DFT results

crystal & space group & system & method & remark & result & experimental value \\
\hline
LaBi2O4Se & P4/mmm & - & DFT (r2SCAN) & - & avg. Bader vol. (La) 17.5 Å^3; avg. Bader vol. (Bi) 20.5 Å^3; avg. Bader vol. (O) 13.6 Å^3; avg. Bader vol. (Se) 34.2 Å^3 & - \\
Sc3Hf5N8 & R-3m & - & DFT (r2SCAN) & - & K0 254 GPa & - \\
Cu2NiSiO5 & C2/m & - & r2SCAN+U & - & closest Si–O contact distance 1.61 Å; closest Cu–O contact distance 1.88 Å; closest Ni–O contact distance 2.04 Å & - \\
Hf2ON2 & P1 & oxygen monovacancy, on the 1a site, fractional coordinates 0.52, 0.99, 0.7 & r2SCAN with HSE06 band edges & further charges may be stable & unpaired-spin count for q = +2 0.00; unpaired-spin count for q = +1 1; unpaired-spin count for q = 0 0.00 & - \\
ordered SnSe1.5Te0.5 & Pmn2_1 & isolated sheet, layer count 2 & BEEF-vdW & - & energy of cleavage 0.19 J m⁻² & - \\
K3Tl3SnO8 & R-3m & - & r2SCAN shifted to the HSE06 gap & - & long-wavelength refractive index 1.99; high-frequency dielectric constant ε∞ 3.96; index of refraction n for 589 nm light 2.08; Δn (long-wavelength limit) 0.144; optical birefringence at 589 nm 0.168; direct-transition absorption onset at α = 1 × 10⁴ cm⁻¹ 3.05 eV & - \\
manganese metagermanate perovskite & - & - & DFT (r2SCAN) & - & magnetic moment 0.00 Bohr magnetons per atom & - \\
AgAlO2 & P63/mmc & Al vacancy, in equilibrium with the phases into which the crystal would decompose & r2SCAN with HSE06 band edges & further charges may be stable & defect formation energy of the -2 charge state for EF at the valence band edge 7.48 eV; defect formation energy of the -3 charge state for EF at the valence band edge 9.01 eV & - \\
CrCo5Al6 & Cmmm & - & DFT (r2SCAN) & - & Cr-3d N(EF) per eV per Cr atom 0.26; Co-3d N(EF) per eV per Co atom 0.30; Al-3p N(EF) per eV per Al atom 0.094 & - \\
alpha-terbium & - & - & rVV10 & 4f moments left out & magnetic moment 0.00 Bohr magnetons per atom & saturation moment per atom 9.34 μB (extrapolated to 0 K) \\
Zr4ZnIn & C2/m & - & DFT (r2SCAN) & - & average DOS within approximately ±0.2 eV of the Fermi level 0.816 states/eV per atom & - \\
Cu6Au3Zn & P2_1/m & - & DFT (r2SCAN) & - & copper 3d occupation number per atom 9.8; barycentre of the filled part of the Cu 3d band referenced to the Fermi energy -2.74 eV; gold 5d occupation number per atom 9.8; barycentre of the filled part of the Au 5d band referenced to the Fermi energy -4.95 eV; zinc 3d occupation number per atom 10; barycentre of the filled part of the Zn 3d band referenced to the Fermi energy -7.68 eV & - \\
TiV2S6 & C2/m & - & r2SCAN+rVV10 & - & cell volume per atom 18.6 Å³/atom & - \\
ScNb2O6 & P21/c & - & DFT (r2SCAN) & - & K0 211 GPa & - \\
InGa3Se5 & P1 & start: r²SCAN & GW (G0W0@r2SCAN) & - & calculated Eg 3.13 eV & - \\
Y6Ag5Ge & Cmmm & - & DFT (r2SCAN) & - & small-sphere absorption in water over the 400–700 nm range 23 μm²/μm³; small-sphere absorption in water over the 700–1350 nm range 8.3 μm²/μm³ & - \\
Ca3Si3O8(OH)2 & P-1 & - & DFT (r2SCAN) & - & convex hull distance ΔE_hull 0.0 meV per atom; atomisation energy per atom 5.87 eV per atom; crystal density 2.90 g/cm³ & density 2.89 g/cm³ (rosenhahnite) \\
SnO & Pmn21 & - & r2SCAN+rVV10 & - & ΔHf -1.33 eV per atom & SnO (P4/nmm): formation enthalpy -285.8 kJ/mol, or -1.481 eV/atom (298 K, Barin thermochemical tables) \\
Mg2BeS3 & Imm2 & - & DFT (r2SCAN) & - & crystal density 2.16 g/cm³; energy above the convex hull of competing phases 77 meV per atom; atomisation energy per atom 4.13 eV per atom & - \\
La2Te2S & Cmc2_1 & holes & r2SCAN+SOC & - & peak relaxation-time-normalized power factor at room temperature 6.8 ×10¹⁰ W/(m K² s); peak relaxation-time-normalized power factor at 600 K 16 ×10¹⁰ W/(m K² s); peak relaxation-time-normalized power factor at 900 K 23 ×10¹⁰ W/(m K² s) & - \\
Cs2Li3GaO4 & Ibam & - & DFT (r2SCAN) & - & electron polaron coupling constant α 3.22; polaronic binding energy of a conduction electron 124 meV; electron effective mass including polaronic renormalisation 0.90 m_e; mean polar LO phonon energy 37 meV & - \\
Ag6NiF8 & R-3 & - & r2SCAN+U and HSE06 & - & high-frequency dielectric constant ε∞ 3.28; vibrational part of the static dielectric constant 7.07; RI 1.81; birefringence 0.046; sub-bandgap reflectance 0.083; electronic polarizability volume 21.0 Å³ per formula unit & - \\
RbAlP2S7 & C2 & - & r2SCAN+rVV10 & - & elastic modulus c46 -0.7 GPa & - \\
amorphous Ge24Se62Te14 & - & - & r2SCAN+rVV10 & a learned potential made the glass; this method failed its lab check; its conductivities tend to be low & thermal conductivity at 100 K from Allen-Feldman theory 0.116 W/(m·K); thermal conductivity at 150 K from Allen-Feldman theory 0.122 W/(m·K); thermal conductivity at 200 K from Allen-Feldman theory 0.126 W/(m·K); thermal conductivity at 250 K from Allen-Feldman theory 0.127 W/(m·K); thermal conductivity at 400 K from Allen-Feldman theory 0.129 W/(m·K); thermal conductivity at 500 K from Allen-Feldman theory 0.130 W/(m·K) & - \\